Computed values

Measurements on Lu2O3 (Ia-3) find a volume of 14.04 Å³/atom (diffraction). r2SCAN gives Lu2O3 (Ia-3) a volume per atom of 14 Å³/atom.
r2SCAN+rVV10 gives C13H8BrN3O (P-1) a formation enthalpy of 0.1 eV per atom.
r2SCAN gives Ba$_2$MgAg$_2$ (C2/m, No. 12) a V$_{zz}$ at the Mg nucleus of 0.39 ×10²¹ V/m², a η$_Q$(Mg) of 0.93, a magnitude of e²qQ/h at the Mg site of 1.90 MHz and a highest ν$_{NQR}$(Mg) of 0.507 MHz.
r2SCAN gives MgZrTiO$_5$ (Cmc2$_1$, No. 36) (at 4 GPa) a unit cell dimension a of 3.847 Å, a lattice parameter b of 9.991 Å, a lattice parameter c of 10.09 Å, a density of 4.170 g cm⁻³, an average nearest-neighbor distance of 1.934 Å and a distance from titanium to the closest atom in its first coordination shell of 1.801 Å.
r2SCAN+U and HSE06 predicts that MnWO3 (R-3) has a static dielectric constant ε$_0$ of 22.
r2SCAN+U gives FeSnF$_4$ (P-1, No. 2) an electron effective mass m* of 0.65 m_0.
r2SCAN+U gives Co$_3$Mn$_3$Sb$_2$O$_{16}$ (P1, No. 1) a formation enthalpy of -1.5 eV per atom.
r2SCAN with HSE06 band edges gives Mo3Cu on amorphous SiO2 (remark: a learned potential made the glass; doubtful) a p-SBH of 5.346 eV.
r2SCAN gives Ni4Cu2Al (P21/m) a mean Bader basin volume V$_{Bader}$ of Ni of 12.0 Å^3, a mean Bader basin volume V$_{Bader}$ of Cu of 11.8 Å^3 and a mean Bader basin volume V$_{Bader}$ of Al of 5.4 Å^3.
r2SCAN gives NiIr$_2$Pt (Pmm2, No. 25) an optical dielectric constant (real part, 633 nm) of -26 and an imaginary dielectric function ε$_2$(633 nm) of 34.
r2SCAN gives the 121Sb Mössbauer effect in Li$_4$FeW$_2$SbO$_{12}$ (P1, No. 1) a δ(Sb) relative to InSb of 8.60 mm/s, a Sb quadrupole coupling constant of 1.23 mm/s, a V$_{zz}$ at the Sb nucleus of -2.80 ×10²¹ V/m² and a η$_Q$(Sb) of 0.36.
r2SCAN predicts that Sr$_3$Ni$_6$As$_4$P$_2$ (Immm, No. 71) has a Sr 4d projected DOS at the Fermi level (states/eV per Sr atom) of 0.36, a Ni 3d projected DOS at the Fermi level (states/eV per Ni atom) of 0.76, an As 4s projected DOS at the Fermi level (states/eV per As atom) of 0.031, an As 4p projected DOS at the Fermi level (states/eV per As atom) of 0.54 and a P 3p projected DOS at the Fermi level (states/eV per P atom) of 0.30.